crystal  space group  system  expt.  functional  remark  volume [Å³ per atom]
cesium indium bromide CsInBr3  Imm2  biaxially strained by -1.5% in the (001) plane  -  GGA-PBEsol  -  42.3
MgAg4Zn4  I4/mmm  -  -  r²SCAN  -  15.9
hafnium iridium palladium silicide Hf2IrPdSi2  Pmc2_1  superlattice, 1/1 stacking  -  HISS  -  15.7
ScFeAl  Amm2  -  -  r²SCAN  -  16.2
Fe6Al2SnPb3 intermetallic  Imm2  pressurized to 9 GPa  -  GGA-PBEsol  -  16.1
iron cobalt germanide Fe2Co3Ge  P-3m1  -  -  MACE-MPA-0 (machine-learned potential)  -  11.7
Pd2MnGa intermetallic  Fm-3m  -  -  GGA-PBEsol  -  14.2
SrCu3O4  Cmmm  -1.5% uniaxial strain along [010]  -  GGA-PBEsol  doubtful  13.1
Ga2Al3O8  C2/m  -  -  r²SCAN  -  9.7
Cs2MnF2Br4  I4/mmm  -  -  GGA-PBEsol  -  30.3
Nb2Cr4C3  P-3m1  no spin  -  r²SCAN  -  11.0
TlY2CuSe4  Cmcm  -  -  r2SCAN+rVV10  -  25.3
Sc2PdAg intermetallic  P4/mmm  -  -  vdW-DF-cx  -  18.3
rubidium strontium zinc selenide Rb2SrZn2Se4  C2/m  -  -  r2SCAN+rVV10  -  28.9
SrCF  C2/m  biaxially strained by -3% in the (001) plane  -  HSE06  -  17.3
CoIn2 intermetallic  P6_222  pressurized to 7.5 GPa  CoIn2 (Fddd) at ambient pressure: volume 18.46 Å³/atom (diffraction)  r²SCAN  -  16.9